| crystal | symmetry | system | theory | remark | result | experimental value |
|---|---|---|---|---|---|---|
| CuIr | P4/mmm | - | PBEsol | - | density of states within about 0.4 eV of the Fermi level 1.327 states/eV per atom; energy of mixing from Ir and Cu in the Fm-3m structure 274.2 meV/atom | - |
| beta-titanium trichloride | P6₃/mcm | Zr replacing Ti, 16.7% Zr | rev-vdW-DF2 | - | density of states within about 0.4 eV of the Fermi level 0.483 states/eV per atom | - |
| rock-salt ZrN | Fm-3m | - | PBEsol | - | density of states within about 0.4 eV of the Fermi level 0.322 states/eV per atom; shear modulus (Hill average) 160.5 GPa; Young's modulus (Hill average) 402.0 GPa; elastic constant C11 593.9 GPa; elastic constant C12 108.5 GPa; elastic constant C44 121.0 GPa | shear modulus = 159 GPa (NaCl type), Young's modulus = 510 GPa (fcc), C11 = 471 GPa (295 K, neutron scattering), C12 = 88 GPa (rock salt), C44 = 138 GPa (295 K, neutron scattering) |
| cubic VTa | Pm3̄m | - | PBEsol | - | density of states within about 0.4 eV of the Fermi level 1.521 states/eV per atom; shear modulus (Hill average) 50.98 GPa; Young's modulus (Hill average) 141.0 GPa; highest zone-centre vibration of the computed cell 232.0 cm⁻¹; energy of mixing from V and Ta in the Im-3m structure 25.18 meV/atom; Poisson's ratio (Hill average) 0.383 | - |
| tetragonal Al₂RhNi | P4/mmm | - | PBEsol | - | density of states within about 0.4 eV of the Fermi level 0.495 states/eV per atom; highest zone-centre vibration of the computed cell 378.4 cm⁻¹; energy of mixing from NiAl and RhAl in the Pm-3m structure 45.35 meV/atom | - |
| cubic MnHf₂ | Fd3̄m | neutral Hf vacancy defect (14-fold site), 24-atom cell | LDA | - | density of states within about 0.4 eV of the Fermi level 1.076 states/eV per atom; spin polarisation near the Fermi level -6.19 %; net spin moment of the cell 2.764 μB; largest spin moment on one atom 1.011 μB | - |
| cubic Pa₃Sb₄ | I4̄3d | - | WC | - | density of states within about 0.4 eV of the Fermi level 2.369 states/eV per atom | - |
| monoclinic BiSb₃Te₆ | Cm | - | PBE+D4 | doubtful: the average over energy may be far from the value at the Fermi level itself, and can even change the other way | density of states within about 0.4 eV of the Fermi level 0.185 states/eV per atom | - |
| orthorhombic W₃Ta₂Ge₂Si₈ | Fmm2 | - | LDA | - | density of states within about 0.4 eV of the Fermi level 0.258 states/eV per atom | - |
| AlB2-type vanadium diboride | - | - | TPSS | - | density of states within about 0.4 eV of the Fermi level 0.371 states/eV per atom | - |
| tetragonal In₂AlSc | P4/mmm | - | PBEsol | - | density of states within about 0.4 eV of the Fermi level 0.416 states/eV per atom; shear modulus (Hill average) 39.03 GPa; Young's modulus (Hill average) 99.35 GPa; highest zone-centre vibration of the computed cell 244.9 cm⁻¹; energy of mixing from ScAl3 and ScIn3 in the Pm-3m structure 47.41 meV/atom; Poisson's ratio (Hill average) 0.273 | - |
| hexagonal WHfN₂ | P6̄m2 | - | optB86b-vdW | - | density of states within about 0.4 eV of the Fermi level 0.188 states/eV per atom | - |
| cubic ordered Mg₀.₂₅Cd₀.₇₅Ag | Im3̄m | - | LDA | - | density of states within about 0.4 eV of the Fermi level 0.251 states/eV per atom | - |
| rock-salt TaC | Fm-3m | - | PBE | - | density of states within about 0.4 eV of the Fermi level 0.320 states/eV per atom; Drude plasma energy (mean over directions) 8.156 eV; resistivity times mean free path, ρλ (mean over directions) 7.073 10⁻¹⁶ Ω m² | plasma energy = 7.9 eV (fit to optical phase data) |
| orthorhombic Ru₃TiO₈ | Immm | - | revPBE | - | density of states within about 0.4 eV of the Fermi level 0.659 states/eV per atom | - |
| Sn2SiGe7 | Cm | - | rVV10 | - | density of states within about 0.4 eV of the Fermi level 0.062 states/eV per atom | - |